[r2SCAN+rVV10 and r2SCAN] tetragonal ordered AlSb0.5As0.5 (P-4m2, No. 115): largest longitudinal piezoelectric stress constant = 0.10 C m⁻², effective d33 along the optimum direction = 1.0 pC/N, max. shear d coefficient = 1.8 pC/N, magnitude of the piezoelectric charge constant under hydrostatic pressure = 0.0 pC/N, highest longitudinal piezoelectric coefficient g = 10.4 mV m/N, max. coupling kt² = 0.1 %
[r2SCAN] tetragonal Co2Si3P (P-4m2, No. 115): ε2 at 0.5 eV excluding the intraband (Drude) term = 41, ε2 at 0.75 eV excluding the intraband (Drude) term = 25, ε2 at 1 eV excluding the intraband (Drude) term = 12, ε2 at 1.25 eV excluding the intraband (Drude) term = 8.9, ε2 at 1.5 eV excluding the intraband (Drude) term = 6.9, ε2 at 2 eV excluding the intraband (Drude) term = 7.7
[r2SCAN] tetragonal SnZr4In3Te4 (P-4m2, No. 115): volume per atom = 24 Å3/atom
[SCAN] ZnNi2Br6 (P-31m), on the lattice of CdNi2Br6 (remark: doubtful): electron effective mass m* = 1.95 m₀
[r2SCAN+U] La3MoO7 (Cmcm): Néel point = 4.4 K, mean-field critical temperature = 8.0 K, Weiss temperature = -4.2 K, magnon energy bandwidth = 4.5 meV, maximum spin wave speed c_max = 1.9 km s⁻¹, minimum magnon velocity v_min = 1.1 km s⁻¹
[r2SCAN with spin–orbit coupling] orthorhombic SnAg2Se3 (Imm2, No. 44), conduction-band electrons (remark: The undoped crystal's own electrons and holes change the coefficient by 10 μV/K or more up to 10¹⁹ per cm³ at 300 K, up to 10²⁰ at 600 K and up to 10²⁰ at 900 K, and the second set's often at heavier doping and lower temperature too. Those values hang on the overlap, and on giving electrons and holes the same relaxation time. r2SCAN can close a real gap): Seebeck coefficient α for a doping density of 1e+18/cm³ at 300 K = -2 μV K⁻¹, Seebeck coefficient α for a doping density of 1e+19/cm³ at 300 K = -29 μV K⁻¹, Seebeck coefficient α for a doping density of 1e+20/cm³ at 300 K = -69 μV K⁻¹, Seebeck coefficient α for a doping density of 1e+21/cm³ at 300 K = -25 μV K⁻¹
[r2SCAN] ScHfAg2Sn2 (P3m1): ε′(633 nm) = 5.5, imaginary permittivity ε″ at 633 nm = 20
[r2SCAN with HSE06 band edges] hexagonal Y2O2S (P-3m1), interstitial S (remark: further charges may be stable): (2-/0) charge transition level above the VBM = 2.48 eV, (2-/0) charge transition level below the CBM = 1.66 eV
[r2SCAN] tetragonal NbCu2YSr2O8 (P4/mmm, No. 123): oxygen 2p occupation number per atom = 5.1, centroid of the occupied O 2p PDOS (E_VBM = 0) = -3.34 eV
[r2SCAN+rVV10] orthorhombic ZrAg2K2Se4 (C222, No. 21): EFG Vzz (K) = 0.58 ×10²¹ V/m², η of the EFG at K = 0.88, abs(CQ) for K = 0.847 MHz, K NQR frequency ν_NQR (highest line) = 0.475 MHz, EFG Vzz (Zr) = -0.39 ×10²¹ V/m², η of the EFG at Zr = 0.82
[r2SCAN] orthorhombic Ga2Ca2BaGe2 (Immm, No. 71): bare intraband plasma frequency ħω_p = 2.57 eV, minimum unscreened ħω_p over polarizations = 1.11 eV, lowest plasmon energy ħω_pl = 0.74 eV, interband threshold energy Eib = 0.64 eV, width of the transparency window above the plasmon = 0.00 eV, solar absorptance at zero transmittance = 58 %
[PBEsol+DMFT] RbCoBiCl6 (P312), (11-20) surface, 6.7 Å film: largest long-lived d-shell local moment in the paramagnetic state = 2.884 μB, maximum instantaneous local moment of a d shell = 2.905 μB
[r2SCAN with spin–orbit coupling] hexagonal samarium trihydride (P-3c1, No. 165), conduction-band electrons (remark: The undoped crystal's own electrons and holes change the coefficient by 10 μV/K or more up to 10¹⁸ per cm³ at 300 K, up to 10¹⁹ at 600 K and up to 10¹⁹ at 900 K, and the second set's often at heavier doping and lower temperature too. Those values, of which some even have their sign reversed, hang on the gap, and on giving electrons and holes the same relaxation time. r2SCAN usually makes a gap too narrow. In the DFT code and without spin-orbit coupling, HSE06 gives these bands a gap of 0.43 eV): Seebeck coefficient α for a doping density of 1e+18/cm³ at 900 K = 15 μV K⁻¹, Seebeck coefficient α for a doping density of 1e+19/cm³ at 900 K = -66 μV K⁻¹, Seebeck coefficient α for a doping density of 1e+20/cm³ at 900 K = -149 μV K⁻¹
[r2SCAN+rVV10 and r2SCAN] monoclinic InMgCuTe3 (Cm, No. 8): square of the largest thickness-shear coupling factor k = 0.2 %, maximum effective transverse piezoelectric stress constant of a clamped thin film = 0.09 C m⁻², highest figure of merit for piezoelectric energy harvesting = 0.1 GPa
[r2SCAN] (010) monoclinic Ca2SiF8 surface (C2/m, No. 12), top layer 2 F, then Ca2SiF4, from the bulk band edges: surface ionization potential (IP) = 8.8 eV
[r2SCAN+SOC] tetragonal Rh5Ge7 (I4mm, No. 107), As atom occupying a Ge lattice site (As_{Ge}) (site 1 of 3), substitution level 1/21 (remark: doubtful: it includes the strain energy of another functional's geometry): substitution energy E_sub = -0.3 eV
[PBEsol+DMFT] K2HfRuO6 (Fm-3m), on the lattice of K2NbRuO6: largest long-lived d-shell local moment in the paramagnetic state = 1.054 μB, maximum instantaneous local moment of a d shell = 1.947 μB, mass enhancement m*/m = 1.888
[r2SCAN+D4] trigonal Mg5CaAs4 (P-3m1, No. 164), In atom occupying a Mg lattice site (In_{Mg}) (site 1 of 3), substitution level 1/35 (remark: doubtful: the moment doesn't fit the electron count, so bands are partly filled on this k-mesh): total spin magnetic moment of the cell = 0.598 μB, largest atomic spin magnetic moment = 0.155 μB
[r2SCAN] Heusler AlTiCo2: C11 = 307 GPa, C12 = 106 GPa, C44 = 139 GPa
[r2SCAN] orthorhombic BeCeH5 (Imm2, No. 44): ε2 at 0.5 eV excluding the intraband (Drude) term = 2.6, ε2 at 0.75 eV excluding the intraband (Drude) term = 4.2, ε2 at 1 eV excluding the intraband (Drude) term = 3.8, ε2 at 1.25 eV excluding the intraband (Drude) term = 3.6, ε2 at 1.5 eV excluding the intraband (Drude) term = 3.1, ε2 at 2 eV excluding the intraband (Drude) term = 3.0
[r2SCAN] cubic Hg4Pt (Im-3m, No. 229): plasma energy = 3.32 eV, √⟨v_F²⟩ = 7.31 ×10⁵ m/s, bulk resistivity × electron mean free path = 33.7 ×10⁻¹⁶ Ω m²
[r2SCAN+U+rVV10] monoclinic CoTlRbBr4 (P21/m, No. 11): average spin moment ms per Co site including the moments it induces = 3 μB
[HSE06] cubic Cd2Zn (Fm-3m, No. 225), cell parameters taken from ZnSn2: computed bandgap energy = 0.0 eV
[r2SCAN+rVV10] orthorhombic ZrAtBr2 (Ama2, No. 40): plasma energy = 0.60 eV, √⟨v_F²⟩ = 2.47 ×10⁵ m/s, bulk resistivity × electron mean free path = 437 ×10⁻¹⁶ Ω m², lowest plasma frequency ωp = 0.21 eV, largest principal plasma frequency = 0.99 eV, ρλ product along the best axis = 198 ×10⁻¹⁶ Ω m²
[r2SCAN+U+rVV10] AgMnF4·4H2O (P21/m): b-axis hole mass mh,b = 1.5 m₀
[r2SCAN] monoclinic WNa3KO5 (C2/m, No. 12): high-frequency dielectric constant ε∞ = 2.76, ionic part of the relative permittivity = 5.53, optical refractive index = 1.66, double refraction = 0.112, reflectivity below the band gap = 0.062, electronic polarizability volume = 12.9 Å³ per formula unit
[HSE06] tetragonal Al2SiTe (I-42d, No. 122), Mn atom occupying an Al lattice site (Mn_{Al}): (1-/0) charge transition level above the VBM = 0.66 eV, (1-/0) charge transition level below the CBM = 0.93 eV
[r2SCAN with spin–orbit coupling] hexagonal LaTeF (P63/mmc, No. 194) (remark: The undoped crystal's own electrons and holes change the coefficient by 10 μV/K or more up to 10¹⁸ per cm³ at 900 K, and the second set's often at heavier doping and lower temperature too. Those values hang on the gap, and on giving electrons and holes the same relaxation time. r2SCAN usually makes a gap too narrow. HSE06 gives these bands a gap of 1.36 eV): intrinsic conductivity normalised by the relaxation time τ at 600 K = 0.00014 ×10¹⁸ per Ω m s, intrinsic conductivity normalised by the relaxation time τ at 900 K = 0.0069 ×10¹⁸ per Ω m s
[r2SCAN] rhombohedral InRhRu2Sc4 (R-3m, No. 166) (remark: metallic, and in good metals electrons carry most of the heat): K/G = 2.97, longitudinal wave velocity = 5.14 km s⁻¹, shear wave velocity = 2.47 km s⁻¹, Debye velocity = 2.78 km s⁻¹, Debye temp. = 318 K, κL,min = 0.83 W/(m·K)
[r2SCAN] trigonal chromium(III) selenide (P-31c, No. 163): average Cr vibrational frequency ωav = 212 1/cm, average Se vibrational frequency ωav = 153 1/cm
[r2SCAN+SOC] (110) tetragonal AuPd2Ca3 surface (P4/mmm, No. 123), film 4.9 angstroms in thickness: density of states N(E) averaged over approximately EF ± 0.2 eV = 0.434 states/eV per atom
[r2SCAN] Li6Y(BO3)3 (P21/c): volume per atom = 10 Å3/atom; vs lab value: volume 9.85 Å³/atom (diffraction)